compound	symmetry	system	theory	result	observed
monoclinic B<sub>2</sub>C<sub>4</sub>La	Cc	-	PBEsol, quasi-harmonic to first order, at constant pressure, with the electrons' part, if any	heat capacity at constant pressure at 300 K by PBEsol 85.4 J/(mol K)	-
cubic PbPd<sub>3</sub>	Pm-3m	-	DFT (PBEsol)	min. optical phonon freq. at Γ (imag. as negative) 96.48 cm⁻¹; average linear thermal expansion coefficient at 300 K 13.02 ×10⁻⁶ K⁻¹; Grüneisen γ(300 K) 2.540; heat capacity C<sub>p</sub> at 300 K 100.36 J/(mol K); entropy (298.15 K) 163.28 J/(mol K)	-
L21 InPd<sub>2</sub>Sc	-	-	DFT (PBEsol)	min. optical phonon freq. at Γ (imag. as negative) 97.05 cm⁻¹; average linear thermal expansion coefficient at 300 K 13.48 ×10⁻⁶ K⁻¹; Grüneisen γ(300 K) 2.332; heat capacity C<sub>p</sub> at 300 K 100.16 J/(mol K); entropy (298.15 K) 158.16 J/(mol K)	-
rock-salt lanthanum phosphide (LaP)	Fm-3m	-	PET-OMAD-S (machine-learned potential)	average linear thermal expansion coefficient at 300 K 16.72 ×10⁻⁶ K⁻¹; Grüneisen γ(300 K) 2.297; heat capacity C<sub>p</sub> at 300 K 49.56 J/(mol K); entropy (298.15 K) 77.00 J/(mol K)	heat capacity 44.36 J/(mol K) (single crystal, 300 K, relaxation calorimetry)
ScTh2PSe4	C2/c	-	PBEsol, quasi-harmonic to first order, at constant pressure	heat capacity at constant pressure at 300 K by PBEsol 192.0 J/(mol K)	-
LiCd2AlS4	I-42m	-	PBEsol, harmonic, at constant volume	constant-volume heat capacity at 298 K (PBEsol, harmonic approximation) 176.8 J/(mol K)	-
orthorhombic HfNi<sub>2</sub>Si<sub>2</sub>	Fmmm	-	DFT (PBEsol)	average linear thermal expansion coefficient at 300 K 8.592 ×10⁻⁶ K⁻¹; Grüneisen γ(300 K) 1.780; heat capacity C<sub>p</sub> at 300 K 111.55 J/(mol K); entropy (298.15 K) 130.60 J/(mol K)	-
monoclinic tin(II) sulfide (SnS)	P2<sub>1</sub>/m	-	PET-MAD, harmonic, at constant volume, on a structure that the potential relaxed and DFT didn't	MLIP harmonic C<sub>V</sub>(298 K) 47.6 J/(mol K)	SnS (B29, Pnma): heat capacity 49.3 J/(mol K) (298.15 K)
rhombohedral Sb	R-3m	-	PET-OMAD-S (machine-learned potential)	average linear thermal expansion coefficient at 300 K 10.87 ×10⁻⁶ K⁻¹; Grüneisen γ(300 K) 0.891; heat capacity C<sub>p</sub> at 300 K 24.62 J/(mol K); entropy (298.15 K) 45.17 J/(mol K)	linear thermal expansion coefficient 10.8 10⁻⁶/K (rhombohedral, 273 to 373 K), Grüneisen parameter 0.84 (298 K), heat capacity 6.08 cal/(mol K) (metal, 298 K), standard entropy 45.69 J/(mol K) (metal, 298 K)
α-lithium gallium oxide (LiGaO2)	-	-	PET-OMAD-S (machine-learned potential)	entropy (298.15 K) 67.64 J/(mol K)	-
AlP2	Pa-3	-	PBEsol, harmonic, at constant volume	constant-volume heat capacity at 298 K (PBEsol, harmonic approximation) 65.1 J/(mol K)	-
CsCl-type rubidium chloride (RbCl)	-	-	DFT (PBEsol)	average electronic part of the relative permittivity 2.752; average linear thermal expansion coefficient at 300 K 50.44 ×10⁻⁶ K⁻¹; Grüneisen γ(300 K) 2.224; heat capacity C<sub>p</sub> at 300 K 53.94 J/(mol K); entropy (298.15 K) 94.66 J/(mol K); polarization-averaged long-wavelength refractive index 1.659	RbCl (Fm-3m): linear thermal expansion coefficient 35.4 10⁻⁶/K (300 K), heat capacity 52.3 J/(mol K) (300 K), standard entropy 95.9 J/(mol K) (298 K); RbCl (NaCl structure, Fm-3m): Grüneisen parameter 1.57 (298 K, thermodynamic); RbCl (cubic, Fm-3m): refractive index 1.493 (at 589 nm, 298 K); RbCl (rock-salt, Fm-3m): electronic permittivity 2.19 (square of optical refractive index)
MnCrIr2O5F3	Pmn21	-	a learned potential, harmonic, on a structure that the potential relaxed and DFT didn't	MLIP ratio of the top to the bottom of the first phonon gap (1 if gapless) 1.02; E<sub>ZP</sub> (ML potential) 70.3 meV/atom; MLIP vibrational entropy S<sub>vib</sub> at 298 K 216 J/(mol K)	-
B<sub>3</sub>C<sub>3</sub>Sr clathrate	-	-	PBEsol, quasi-harmonic to first order, at constant pressure, with the electrons' part, if any	heat capacity at constant pressure at 300 K by PBEsol 100.8 J/(mol K)	-
hexagonal GdH<sub>9</sub>Re	P-6m2	element: H	a learned potential, harmonic, on a structure that the potential relaxed and DFT didn't	MLIP ratio of the top to the bottom of the first phonon gap (1 if gapless) 1.15; E<sub>ZP</sub> (ML potential) 177.5 meV/atom; MLIP vibrational entropy S<sub>vib</sub> at 298 K 119 J/(mol K); MLIP-predicted mean hydrogen phonon frequency 1142 cm⁻¹; rms displacement of H along one axis at 298 K from a machine-learned potential 0.162 Å	-
zinc-blende BP	F-43m	-	PET-OMAD-S (machine-learned potential)	average linear thermal expansion coefficient at 300 K 2.765 ×10⁻⁶ K⁻¹; Grüneisen γ(300 K) 0.610; heat capacity C<sub>p</sub> at 300 K 30.26 J/(mol K); entropy (298.15 K) 21.52 J/(mol K)	linear thermal expansion coefficient 3.65 10⁻⁶/K (zincblende), heat capacity 29.6 J/(mol K) (300 K), standard entropy 26.8 J/(mol K) (zincblende, 298.15 K)
hexagonal Hf<sub>6</sub>OsSb<sub>2</sub>	P-62m	-	PET-MAD, quasi-harmonic to first order, at constant pressure (on a structure that the potential relaxed and DFT didn't)	MLIP-predicted specific heat at constant pressure at 300 K 220.5 J/(mol K)	-
orthorhombic MoSnTi	Pnma	element: Sn	a learned potential, harmonic, at constant volume, on a structure that the potential relaxed and DFT didn't	MLIP harmonic C<sub>V</sub>(298 K) 69.9 J/(mol K)	-
orthorhombic Ga<sub>3</sub>Gd<sub>6</sub>Pd	Immm	-	a learned potential, harmonic, at constant volume, on a structure that the potential relaxed and DFT didn't	MLIP harmonic C<sub>V</sub>(298 K) 244 J/(mol K)	-
zinc-blende lithium bromide (LiBr)	-	-	DFT (PBEsol)	average linear thermal expansion coefficient at 300 K 18.63 ×10⁻⁶ K⁻¹; Grüneisen γ(300 K) 0.762; heat capacity C<sub>p</sub> at 300 K 45.96 J/(mol K); entropy (298.15 K) 71.68 J/(mol K)	LiBr (Fm-3m): heat capacity 49.059 J/(mol K) (298.15 K, from polynomial fit to data), standard entropy 74.3 J/(mol K) (298 K); LiBr (NaCl structure, Fm-3m): Grüneisen parameter 1.94 (from thermal data); LiBr (NaCl type, Fm-3m): linear thermal expansion coefficient 50 10⁻⁶/K
cubic AgGeLi<sub>2</sub>	F-43m	-	DFT (PBEsol)	min. optical phonon freq. at Γ (imag. as negative) 142.6 cm⁻¹; average linear thermal expansion coefficient at 300 K 22.73 ×10⁻⁶ K⁻¹; Grüneisen γ(300 K) 1.626; heat capacity C<sub>p</sub> at 300 K 93.16 J/(mol K); entropy (298.15 K) 120.40 J/(mol K)	-
B4AsN3	P-43m	-	DFT (LDA)	average linear thermal expansion coefficient at 300 K 3.589 ×10⁻⁶ K⁻¹; Grüneisen γ(300 K) 1.117; heat capacity C<sub>p</sub> at 300 K 99.12 J/(mol K); entropy (298.15 K) 57.952 J/(mol K)	-
Ba2NF	R-3m	temperature: 600	self-consistent phonons (a learned potential corrected by PBEsol, on DFT's structure as the potential relaxed it when warm)	vibrational entropy at 600 K by SCPH in a potential corrected to PBEsol 217.2 J/(mol K); T<sub>min</sub> for dynamical stability (SCPH, PBEsol-corrected MLIP) 0.0 K	-
NiV2Se4	C2/m	double counting: fixed, kelvin: 600	PBEsol+DMFT at 600 K with a fixed double counting	magnetic-ion contribution to the states at the poorer edge of the DMFT gap (0 if there is no gap or a wide band sets it) 0.0 %; electronic heat capacity coefficient by DMFT 53.2 mJ/(mol K²)	-
rhombohedral NaOTl	R3m	-	a learned potential, harmonic, at constant volume, on a structure that the potential relaxed and DFT didn't	MLIP harmonic C<sub>V</sub>(298 K) 68.4 J/(mol K)	-
hexagonal AgCaPb	P-62m	-	PET-OMAD, quasi-harmonic to first order, at constant pressure (on a structure that the potential relaxed and DFT didn't)	MLIP-predicted specific heat at constant pressure at 300 K 78.3 J/(mol K)	-
B2 nickel monoaluminide (NiAl)	-	7.5 GPa	DFT (PBEsol)	average linear thermal expansion coefficient at 300 K 9.634 ×10⁻⁶ K⁻¹; Grüneisen γ(300 K) 1.826; heat capacity C<sub>p</sub> at 300 K 44.90 J/(mol K); entropy (298.15 K) 48.12 J/(mol K)	NiAl (Pm-3m) at ambient pressure: linear thermal expansion coefficient 14.8 10⁻⁶/K (mean up to 800 C), heat capacity 45.9 J/(mol K) (300 K); NiAl (cubic, Pm-3m) at ambient pressure: standard entropy 54.1 J/(mol K) (298 K)
hexagonal rhodium aluminide (RhAl)	P6<sub>3</sub>/mmc	-	PET-OMAD-S (machine-learned potential)	min. optical phonon freq. at Γ (imag. as negative) 98.14 cm⁻¹; average linear thermal expansion coefficient at 300 K 9.686 ×10⁻⁶ K⁻¹; basal-plane linear expansion coefficient α<sub>⊥</sub> at 300 K 11.81 ×10⁻⁶ K⁻¹; linear thermal expansion coefficient parallel to the c axis at 300 K 5.434 ×10⁻⁶ K⁻¹; Grüneisen γ(300 K) 1.766; heat capacity C<sub>p</sub> at 300 K 45.86 J/(mol K)	-
hexagonal iron(III) hydroxide (Fe(OH)3)	P6<sub>3</sub>	-	PET-OMat, harmonic (on a structure that the potential relaxed and DFT didn't)	MLIP ratio of the top to the bottom of the first phonon gap (1 if gapless) 1.02; E<sub>ZP</sub> (ML potential) 167.9 meV/atom; MLIP vibrational entropy S<sub>vib</sub> at 298 K 88.2 J/(mol K); MLIP harmonic C<sub>V</sub>(298 K) 98.0 J/(mol K)	Fe(OH)3 (amorphous): standard entropy 106.7 J/(mol K); Fe(OH)3 (phase not stated): heat capacity 101.7 J/(mol K) (298 K)
rhombohedral RbS<sub>2</sub>Y	R3m	-	a learned potential, harmonic, at constant volume, on a structure that the potential relaxed and DFT didn't	MLIP harmonic C<sub>V</sub>(298 K) 93.2 J/(mol K)	-
tetragonal Cl2KRb	P4/mmm, No. 123	-	DFT (PBE)	average linear thermal expansion coefficient at 300 K 41.88 ×10⁻⁶ K⁻¹; Grüneisen γ(300 K) 1.673; heat capacity C<sub>p</sub> at 300 K 104.04 J/(mol K); entropy (298.15 K) 185.40 J/(mol K)	-
orthorhombic H<sub>5</sub>Ta<sub>4</sub>Zr	Cccm	element: H	a learned potential, harmonic, on a structure that the potential relaxed and DFT didn't	MLIP ratio of the top to the bottom of the first phonon gap (1 if gapless) 3.98; E<sub>ZP</sub> (ML potential) 139.4 meV/atom; MLIP vibrational entropy S<sub>vib</sub> at 298 K 183 J/(mol K); MLIP-predicted mean hydrogen phonon frequency 1352 cm⁻¹; rms displacement of H along one axis at 298 K from a machine-learned potential 0.124 Å	-